Computed values

compound; symmetry; case; functional; mean atomic volume [Å³ per atom]; experiment
Be2TeSe; P-4m2; -; DFT-LDA; 18.9; -
Ba3In2P4; C2/c; -; r2SCAN+rVV10; 29.9; -
MnCo4SiB2; I4/mcm; -; r2SCAN meta-GGA; 9.6; -
Ba3Ru2O7; I4/mmm, No. 139; -; r2SCAN meta-GGA; 14.4; -
zinc-blende ZnTe; -; (110) in-plane biaxial strain of -1%; rSCAN; 27.9; unstrained ZnTe (F-43m): volume 28.22 Å³/atom (diffraction)
Na2SrRu12O24; I4/m, No. 87; -; r2SCAN meta-GGA; 10.6; -
B2 YZn; -; (001) in-plane biaxial strain of +2%; r2SCAN meta-GGA; 23.2; unstrained YZn (Pm-3m): volume 22.56 Å³/atom (diffraction)
Hf2TcH; I-4m2; -; DFT (PBEsol); 14.5; -
SrZr2SnS6; Pmc21; -; r2SCAN meta-GGA; 23.3; -
PdAuSiSb; P3m1, No. 156; -; DFT (PBE); 20.1; -
Cs2GeCl6; Fm-3m; -; PBEsol+D3(BJ); 27.1; volume 29.56 Å³/atom (diffraction)
Ti3W2O11Cl2; P1, No. 1; -; r2SCAN+rVV10; 14.3; -